Simulation summary

[rigid-ion Morse (force field)] Ba2ZrSnO6 (Fm-3m), at a pressure of 2 GPa: atomic volume = 14 Å³/atom
[r2SCAN+rVV10 with HSE06 band edges] Im-3m Mo(100) on Ia-3 In2O3(100) (remark: this method failed a lab check: a barrier's change between two metals on one substrate): Schottky barrier to the conduction band = -0.52 eV, Schottky barrier to the valence band = 3.12 eV
[GGA-PBEsol] alpha-tin monosulfide (Pnma), uniaxial strain ∥ [001]: -1% (remark: doubtful: it relaxed to a cell whose proportions differ from the given one's by over 8%): atomic volume = 23 Å³/atom [experimental value: unstrained SnS (Pnma): volume = 24.54 Å³/atom (diffraction)]
[HSE] Nb2VMn3 (P4/mmm): bulk modulus K = 242 GPa
[r2SCAN+D3(BJ)] 27R-silicon carbide, under uniaxial strain of +2% in the [0001] direction, other dimensions fixed: average ε∞ = 6.681, mean long-wavelength refractive index = 2.585, double refraction (ne − no) = 0.076 [experimental value: unstrained SiC (6-layer polytype, P63mc): size of the birefringence = 0.043 (at 589 nm, Thibault's sodium-light value); unstrained SiC (moissanite, P63mc): refractive index = 2.69 (single crystal); unstrained SiC (phase not stated): electronic permittivity = 6.7 (table mostly at 300 K)]
[MACE-MPA-0 (machine-learned potential)] ZrFe2Ga (Fm-3m): formation energy from the elements = -0.2 eV atom⁻¹
[rVV10] InGeTe (R-3m) (remark: without LO-TO splitting): highest Γ-point phonon frequency = 228 cm-1
[r2SCAN+SOC] zinc titanium nitride (ZnTiN2) (I-42d), free holes: thermoelectric power at 300 K and a carrier density of 1e+18 cm⁻³ = 620 μV/K, thermoelectric power at 300 K and a carrier density of 1e+19 cm⁻³ = 422 μV/K, thermoelectric power at 300 K and a carrier density of 1e+20 cm⁻³ = 233 μV/K, thermoelectric power at 300 K and a carrier density of 1e+21 cm⁻³ = 97 μV/K
[HSE] barium calcium tungstate (Ba2CaWO6) (I4/m): calculated direct gap Eg^dir = 4.37 eV, calculated band gap with SOC = 4.33 eV [experimental value: band gap = 3.6 eV (powder, diffuse reflectance)]
[r²SCAN] PdCuAg (Cmcm): elastic tensor component C11 = 225 GPa, elastic tensor component C12 = 88.3 GPa, elastic tensor component C13 = 109 GPa, elastic tensor component C22 = 212 GPa, elastic tensor component C23 = 123 GPa, elastic tensor component C33 = 204 GPa
[HSE] Ti6GaSi (Pm-3) (remark: without LO-TO splitting): highest Γ-point phonon frequency = 378 cm-1
[r²SCAN] FeRh3Ga4 (P4/mmm): (ρλ)_max (worst transport axis) = 26.3 ×10⁻¹⁶ Ω m²
[HSE] K2NiF4-type calcium orthogermanate: calculated direct gap Eg^dir = 5.61 eV, calculated band gap with SOC = 5.09 eV
[r²SCAN] Y3Mo/amorphous ZrO2 interface (remark: a learned potential made the glass): metal work function after separation from the dielectric = 3.11 eV
[PBEsol+DMFT] Mn3FeB4 (Pc): largest screened d-shell local moment in the paramagnetic phase = 1.287 Bohr magnetons, maximum equal-time d-shell moment = 2.220 Bohr magnetons, ratio of the quasiparticle effective mass to the band mass = 2.769
[r2SCAN+rVV10] Ni2CoTe3 (P21/m): electric field gradient Vzz at Co = 1.70 ×10²¹ V/m², EFG asymmetry parameter η at the Co site = 0.89, Co NQCC (absolute value) = 17.2 MHz, position of the highest-frequency peak in the cobalt NQR spectrum = 3.38 MHz
[r²SCAN] Zr2Ir12Si7 (P-3): (ρλ)_max (worst transport axis) = 117 ×10⁻¹⁶ Ω m²
[r²SCAN] Mn3B2 (P4/mbm): net spin moment = 1.1 μ_B/atom
[r²SCAN] Ti8Al4C3O (P-3m1): free-carrier plasma energy without interband screening = 3.28 eV, minimum unscreened plasma energy over polarizations = 1.03 eV, lowest plasmon energy = 16.60 eV, solar absorptivity of the opaque material = 48 %, visible light transmittance of a 10 nm film = 27 %, hyperbolic bandwidth = 0.00 eV
[HSE06+D3(BJ)] InSe3 (P1) (remark: doubtful): harmonic average of the effective mass of holes over crystal directions = 1.024 m_0
[GGA-PBEsol] Ni2AgIn (10-10) surface (P-3m1), 5.8 Å thick film: electronic density of states near the Fermi level (within about 0.2 eV) = 1.023 states/eV per atom
[r2SCAN+D3(BJ)] InGa7Se7S (P3m1), +3% biaxial strain in (0001), no Poisson relaxation: CBM effective mass = 0.14 m_0
[r²SCAN] BaCuIrO6 (C2): Pugh ratio (K/G) = 2.80, longitudinal sound velocity vL = 4.40 km/s, speed of sound (transverse waves) = 2.17 km/s, mean sound speed = 2.43 km/s, Debye temperature = 296 K, minimum lattice thermal conductivity κ_min = 0.81 W m-1 K-1
[r²SCAN] Ca4MgIn3 (R-3m): Ca 3d PDOS at EF (states/eV/Ca atom) = 0.35, In 5s PDOS at EF (states/eV/In atom) = 0.028, In 5p PDOS at EF (states/eV/In atom) = 0.52